Simulation summary

According to QSGW with the vertex, LiBO2 in Pna21 has a QP energy gap at the vertex-corrected QSGW level of 12.37 eV and a smallest direct gap in vertex-corrected quasiparticle self-consistent GW of 12.74 eV. In experiments on LiBO2 (P21/c), the optical gap is 7.56 eV (vacuum-UV transmission cutoff). At the QSGW with the vertex level, Al2 K1 Te4 Tl1 in I-4 shows a QP energy gap at the vertex-corrected QSGW level of 3.29 eV and a smallest direct gap in vertex-corrected quasiparticle self-consistent GW of 3.44 eV.